formula & symmetry & case & method & remark & result & measured \\
\hline
Ba2CuRuO6 & I4/mmm & - & HSE06 hybrid DFT & - & computed band gap 0.00 eV & - \\
fluorite-type nickel disilicide & - & - & revTPSS & - & volume 12.9 Å³/atom & volume = 13.17 Å³/atom (diffraction) \\
BaRhAuBi2 & P21/m & - & r²SCAN+rVV10 & - & formation energy -0.58 eV/atom & - \\
Ba2Te2SeS & P1 & -1.2% biaxial strain in the (001) plane & vdW-DF & - & energy relative to the unstrained cell 1.743 meV/atom; mean in-plane stress, positive in tension -0.607 GPa & - \\
dihafnium selenide & P-3m1 & - & r2SCAN meta-GGA & - & density 11.50 g/cm³; energy above competing phases 68 meV/atom; cohesive energy 5.95 eV/atom; states at Fermi level 0.29 per eV per atom & - \\
Sr2WO5 & C2/c & - & r2SCAN meta-GGA & - & formation energy -2.91 eV/atom & - \\
(100)-oriented VMo5 surface & Cmmm & film 8.8 angstroms in thickness & vdW-DF3-opt2 & doubtful & density of states within about 0.2 eV of the Fermi level 0.840 states/eV per atom & - \\
SnSi7 & I-42m & - & DFT (PBEsol) & - & lowest optical phonon at the zone centre (negative if imaginary) 100.9 cm⁻¹; mean lattice thermal conductivity at 300 K 33.72 W/(m K); lattice thermal conductivity across the c axis at 300 K 35.75 W/(m K); lattice thermal conductivity along the c axis at 300 K 29.66 W/(m K); mean lattice thermal conductivity at 300 K with a single isotope of each element 36.26 W/(m K) & - \\